Within r2SCAN+rVV10, NiAs-type NiSb is found to have an enthalpy of formation of -0.3 eV per atom. As measured, NiSb (P63/mmc) has a formation enthalpy of -70.6 kJ/mol (at 298 K, by direct synthesis calorimetry).
L10 MnPt was studied in rSCAN (remark: doubtful: it includes the strain energy of another functional's geometry), where its enthalpy of formation equals -0.7 eV per atom.